First-principles data

## LaHfNi4Al2 (P-6m2)
r2SCAN results
average volume per atom: 16.2 A^3/atom

## CuAu-I-type GaSb0.5As0.5
r2SCAN+rVV10 results
average volume per atom: 25.4 A^3/atom

## wurtzite LiBr (P63mc)
PBEsol results
average volume per atom: 24.5 A^3/atom
measured: LiBr (Fm-3m): volume = 20.81 Å³/atom (diffraction)

## KTlZrBr6 (P-31c)
r2SCAN+rVV10 results
average volume per atom: 36.1 A^3/atom

## NiCr2S4 (C2/m)
r2SCAN results
average volume per atom: 16.1 A^3/atom

## RaAl2Br8 (P2/c)
r2SCAN+rVV10 results
average volume per atom: 35.8 A^3/atom

## TaRu4Au (F-43m)
r2SCAN results
average volume per atom: 15.3 A^3/atom

## W2Ga3 (P-1)
r2SCAN results
average volume per atom: 15.1 A^3/atom

## Mg16HfAl12 (R3m)
r2SCAN results
average volume per atom: 19.5 A^3/atom

## Cs2BaCl4 (I4/mmm)
PBEsol+D3(BJ) results
average volume per atom: 41.1 A^3/atom

## MgVRh4Ga2 (P4/mmm)
r2SCAN results
average volume per atom: 13.8 A^3/atom

## LuInCl2Br4 (C2)
SevenNet-l3i5+D3(BJ) (machine-learned potential) results
average volume per atom: 30.8 A^3/atom

## ordered Mg0.7Zn0.3 (C2/m)
r2SCAN results
average volume per atom: 19.5 A^3/atom

## AlAsO4 (P1)
MACE-MPA-0 (machine-learned potential) results
average volume per atom: 16.8 A^3/atom
measured: AlAsO4 (P3121): volume = 13.61 Å³/atom (173 K, diffraction)

## BaThN2 (P6_3/mmc)
r2SCAN results
average volume per atom: 19.6 A^3/atom

## Mg3Ga (Pm-3m)
PET-OMAD-S (machine-learned potential) results
average volume per atom: 20.0 A^3/atom

## AgHg3Cl8 (P-1)
r2SCAN+rVV10 results
average volume per atom: 25.8 A^3/atom

## ZrAu2Zn8 (Immm)
r2SCAN results
average volume per atom: 16.1 A^3/atom

## Pd2AuGa (P4/mmm)
r2SCAN results
average volume per atom: 15.3 A^3/atom

## HgCu4 (I4/m)
HSE06 results
average volume per atom: 13.8 A^3/atom

## L10 NiFe (P4/mmm), +1.5% uniaxial strain along [100]
HSE06 results
average volume per atom: 12.0 A^3/atom
measured: unstrained NiFe (P4/mmm): volume = 11.49 Å³/atom (diffraction)

## NaGaO2 (R3m)
PBEsol results
average volume per atom: 10.5 A^3/atom
measured: NaGaO2 (Pna21): volume = 13.12 Å³/atom (diffraction)

## Mn5PdPt4 (Pmmm)
r2SCAN results
average volume per atom: 14.7 A^3/atom

## Cs2Na2Mg4Sb3As (I4mm)
PET-OMAD-S (machine-learned potential) results
average volume per atom: 32.2 A^3/atom

## Ta3Ru2Rh (P4/mmm)
r2SCAN results
average volume per atom: 15.8 A^3/atom

## Cr2Ta2O11 (R-3m)
r2SCAN results
average volume per atom: 14.7 A^3/atom

## Ti4VO5 (C2/m)
r2SCAN results
average volume per atom: 10.6 A^3/atom

## Y4CoBi (C2/c)
r2SCAN results
average volume per atom: 28.0 A^3/atom

## Li2BaSiSTeSe2 (Cm)
r2SCAN results
average volume per atom: 26.3 A^3/atom

## ZnY2 (P4/mmm)
PET-MAD-S 1.6 (machine-learned potential) results
average volume per atom: 26.3 A^3/atom

## LaZn7Al5 (Imm2)
r2SCAN results
average volume per atom: 16.8 A^3/atom

## Ni9Zn2Al (P4/mmm)
r2SCAN results
average volume per atom: 11.0 A^3/atom